First-principles data

When a Co_Cu center in chalcostibite copper antimony disulfide is calculated with r2SCAN+rVV10 with HSE06 band edges, the N_unpaired (q = +1) is 3, the N_unpaired (q = 0) is 2, the N_unpaired (q = -1) is 1 and the N_unpaired (q = -2) is 0.00.
When zinc aluminate (ZnAl2O4) in Imma, #74 is calculated with r2SCAN+D4, the volume per atom is 9.4 Å³/atom. In experiments on ZnAl2O4 (Fd-3m), the volume is 9.44 Å³/atom (diffraction).
We ran r2SCAN meta-GGA on HfTaMoIr in F-43m, #216 and found that its abs. cross section per particle volume (small sphere in water, 400–700 nm) is 7.2 μm²/μm³ and its abs. cross section per particle volume (small sphere in water, 700–1350 nm) is 3.1 μm²/μm³.
When the Ge_Si-O_i associate in alpha-quartz silica is calculated with HSE06 hybrid DFT, the pair binding energy (positive means attraction) for (Ge_Si–O_i)^0 from Ge_Si^0 + O_i^0 is 0.06 eV.